## TlAu3Se2 [P2_1/m, No. 11]
r2SCAN+rVV10 results
formation energy: -0.15 eV per atom

## cubic potassium calcium trifluoride
PBE0 results
formation energy: -3.56 eV per atom

## YCo5P3 [Pnma, No. 62]
r2SCAN results
formation energy: -0.77 eV per atom

## K2CuBN2 [I4/mmm, No. 139]
r2SCAN results
formation energy: -0.46 eV per atom

## LiVMoO6 [Ama2, No. 40]
PBE results
formation energy: -2.17 eV per atom

## NaSb(BO3)2 [R-3, No. 148]
r2SCAN results
formation energy: -2.21 eV per atom

## D019 MoCo3 [P6_3/mmc, No. 194]
r2SCAN results
formation energy: 0.10 eV per atom
experimental value: formation enthalpy -21.2 kJ/mol (298 K, solid-electrolyte emf data)

## RaOs4Sb12 [Im-3, No. 204]
r2SCAN results
formation energy: -0.21 eV per atom

## Sr2PdAg3 [Cm, No. 8]
r2SCAN results
formation energy: -0.36 eV per atom

## CoMnSe2 [Pna21]
r2SCAN results
formation energy: -0.61 eV per atom

## lanthanum tantalum oxynitride (LaTaON2) [Ima2, No. 46]
HSE06 results
formation energy: -2.07 eV per atom

## copper silver sulfide (AgCuS) [Cmcm, No. 63]
r2SCAN results
formation energy: -0.18 eV per atom